BiCuSCl2 (No. 63) was studied in r²SCAN, where its energy above hull equals 31 meV/atom, its cohesive energy equals 3.08 eV/atom, its density equals 5.68 g/cm³ and its formation energy with spin-orbit coupling equals -0.667 eV/atom.
Within r2SCAN+U+rVV10 shifted to the HSE06 gap, RbCdMnBr5 (rubidium cadmium manganese bromide) (No. 15) is found to have an onset of direct absorption at 1 per μm of 3.93 eV, a calculated onset above band gap of 0.15 eV, an onset of direct absorption at 10 per μm of 4.50 eV, a direct absorption at 589 nm of 0.00 per μm and an efficiency of an ideal solar cell 0.5 μm thick by direct absorption of 0.1 %.
ordered Sr5N2Se0.5S1.5 (No. 1) was studied in GGA-PBEsol (remark: doubtful), where its static dielectric constant equals 18.0.
La4AlSi (lanthanum aluminum silicide) (No. 160) was studied in r²SCAN, where its log moment slope with log volume equals 16.5 and its hydrostatic bulk modulus equals 40.6 GPa.
Within r2SCAN+rVV10 with HSE06 band edges, interstitial H in MgCdZn2Se4 (I-42m) (in the growth that favours it most) is found to have a formation energy with Fermi level at valence band top (charge +1) of 0.57 eV and a formation energy with Fermi level at valence band top (charge -1) of 3.81 eV.
Within r2SCAN+rVV10, AgInGeSe4 (No. 82) (T = 600 K) is found to have a lattice thermal conductivity within one 100 nm grain (a) of 0.79 W/(m K), a lattice thermal conductivity within one 100 nm grain (b) of 0.79 W/(m K) and a lattice thermal conductivity within one 100 nm grain (c) of 0.69 W/(m K).
Se2O2F2 (No. 5) was studied in r2SCAN+rVV10 and r2SCAN, where its elastic constant (C44) equals 16.0 GPa, its elastic constant (C55) equals 9.8 GPa, its elastic constant (C66) equals 14.7 GPa, its elastic constant (C15) equals -2.7 GPa, its elastic constant (C25) equals 4.4 GPa and its elastic constant (C35) equals -4.7 GPa.
Within r²SCAN, BaRu2BP (No. 107) is found to have a formation energy of -0.73 eV/atom.
Electron transport in kyawthuite (bismuth antimonate) was studied in r2SCAN + spin-orbit coupling, where its highest power factor over relaxation time (300 K) equals 7.0 ×10¹⁰ W/(m K² s), its highest power factor over relaxation time (600 K) equals 16 ×10¹⁰ W/(m K² s) and its highest power factor over relaxation time (900 K) equals 25 ×10¹⁰ W/(m K² s).
Experimentally, URhSn (P-62m) has an ordered moment of 2.1 μB (for U, by neutron scattering). Within r²SCAN, URhSn (P-62m) is found to have a largest spin moment within a sphere of 2.31 μB.
Ni2GeSe3 (No. 44) was studied in r2SCAN + spin-orbit coupling, where its magnetic anisotropy constant equals 0.045 MJ/m³.
Within r²SCAN, ZnInGaSe2S2 (C2) (remark: signs depend on the cell's orientation) is found to have a piezoelectric strain coefficient (d14) of -1.9 pC/N, a piezoelectric strain coefficient (d16) of -5.1 pC/N, a piezoelectric strain coefficient (d21) of -3.4 pC/N, a piezoelectric strain coefficient (d22) of 0.0 pC/N, a piezoelectric strain coefficient (d23) of 3.1 pC/N and a piezoelectric strain coefficient (d25) of -3.4 pC/N.
Cd(0001) on LaAlO3(10−10) (rhombohedral perovskite structure) was studied in r2SCAN+rVV10 (remark: this method failed a lab check: a work of adhesion's change between two substrates), where its work of separation equals 0.58 J/m², its work of adhesion (at most twice the metal's surface energy) equals 0.58 J/m² and its contact angle equals 75 degrees.
Within r2SCAN+U, LaCrWO6 (lanthanum chromium tungsten oxide) (No. 163) is found to have an energy above hull of 23 meV/atom and a density of 6.55 g/cm³.
Within r²SCAN, Pa2OF8 (No. 12) is found to have an energy above hull of 24 meV/atom, a cohesive energy of 6.05 eV/atom, a density of 6.19 g/cm³ and a formation energy with spin-orbit coupling of -4.013 eV/atom.
Within rVV10, NS2O (P-1) (at 8 GPa) is found to have a lowest optical phonon at the zone centre (negative if imaginary) of 48.50 cm⁻¹.
Within r2SCAN+rVV10, TaWS4 (tantalum tungsten sulfide) (No. 59) is found to have a barrier to sliding of 1.65 meV/Å² and a barrier to sliding, at the harder gap if there are two of 1.65 meV/Å².
Ta3TeI4Cl3 (No. 156) was studied in r2SCAN+rVV10, where its energy above hull equals 6 meV/atom, its cohesive energy equals 4.32 eV/atom, its density equals 6.63 g/cm³ and its formation energy with spin-orbit coupling equals -0.922 eV/atom.
intermetallic BaGa (No. 2) was studied in r²SCAN (remark: metallic, and in good metals electrons carry most of the heat), where its bulk over shear modulus equals 1.80, its longitudinal sound speed equals 2.94 km/s, its transverse sound speed equals 1.66 km/s, its mean sound speed equals 1.85 km/s, its Debye temperature equals 171 K and its minimum lattice thermal conductivity equals 0.34 W/(m K).
Within BEEF-vdW, Hf2Ge (I4/mcm) is found to have a volume of 19.4 Å³/atom.
Ca2LuSbO6 (No. 12) was studied in r2SCAN shifted to the HSE06 gap, where its onset of direct absorption at 1 per μm equals 5.73 eV, its calculated onset above band gap equals 0.19 eV, its onset of direct absorption at 10 per μm equals 6.31 eV, its direct absorption at 589 nm equals 0.00 per μm and its efficiency of an ideal solar cell 0.5 μm thick by direct absorption equals 0.0 %.
Within r2SCAN+rVV10 with HSE06 band edges, the V_Te defect in Cd3Te2Se (No. 9) (at (0.38, 0.25, 0.64) on Wyckoff site 4a, growth optimized to form this defect) (remark: further charges may be stable) is found to have a formation energy with Fermi level at valence band top (charge +2) of 0.09 eV, a formation energy with Fermi level at valence band top (charge +1) of 1.33 eV and a formation energy with Fermi level at valence band top (charge 0) of 1.70 eV.
Within r2SCAN+U, CrSnMoO6 (chromium tin molybdenum oxide) (No. 102) is found to have a nearest neighbours (Mo–O) of 1.94 Å, a nearest neighbours (Cr–O) of 1.98 Å and a nearest neighbours (Sn–O) of 2.04 Å.
Si(001)/Pt2Si(001) heterointerface with C atoms occupying Si sites (impurity sheet density 1.69×10¹⁴ cm⁻²) was studied in r²SCAN (remark: another sort of site lies lower; the contact is strongly strained; the reference site may not be converged; a lone dopant may differ; an idealized interface; this method failed its lab check), where its segregation energy (from the interior of Si) equals -0.35 eV, its segregation energy (from the interior of Pt2Si) equals -3.88 eV and its partition energy (inside Pt2Si less inside Si) equals 3.53 eV.
Zr2MoCoIr2Si3 (No. 38) (same cell size and shape as Ti2MoCoIr2Si3) was studied in r²SCAN, where its density of states within about 0.2 eV of the Fermi level equals 0.593 states/eV per atom.
Within GGA-PBEsol, Ge7SSe5Te (No. 160) is found to have an elastic constant C13 of 29.89 GPa, an elastic constant C33 of 56.41 GPa, an elastic constant C44 of 40.57 GPa, a Poisson's ratio (Hill average) of 0.225, a longitudinal speed of sound in a polycrystal of 4.024 km/s and a transverse speed of sound in a polycrystal of 2.397 km/s.
Within r²SCAN, Zn2MoO4(TeO3) (No. 4) is found to have a calculated least direct gap slope with log volume of -0.21 eV and a hydrostatic bulk modulus of 45.2 GPa.
Within a dielectric-dependent hybrid + spin-orbit coupling, the BiAlxSc1−xO3 (x = 0.75)/AgSbO3 heterojunction on a (001) AgSbO3 substrate is found to have a hole barrier from the first layer into the second of 0.172 eV, a calculated first layer's gap of 2.888 eV and a calculated second layer's gap of 1.001 eV.
Mg4TiTa3N8 (R-3m) was studied in r²SCAN, where its field gradient Vzz (Ti) equals -1.42 ×10²¹ V/m², its field gradient's asymmetry (Ti) equals 0.00, its quadrupole coupling size (Ti) equals 8.50 MHz, its highest NQR line (Ti) equals 1.82 MHz, its field gradient Vzz (Ta) equals -5.51 ×10²¹ V/m² and its field gradient's asymmetry (Ta) equals 0.70.
the CoSi/AlGaAs2 (001) interface was studied in r2SCAN with HSE06 band edges (remark: this method failed a lab check: a barrier's change between two contacts on one III–V crystal; this method failed a lab check: a barrier's change between two nitrides or other such compounds on Si or Ge), where its electron barrier equals 0.881 eV and its hole barrier equals 0.858 eV.
intermetallic Y7Rh3 (No. 186) was studied in r²SCAN, where its formation energy equals -0.61 eV/atom.
The (3-10) surface of Nd4PdO7 (P-1) (ending in O over Nd3O5 (out of Nd6Pd2O10), Nd and O, from the bulk band edges) was studied in HSE (remark: 4f levels left out), where its surface ionization energy equals 5.28 eV.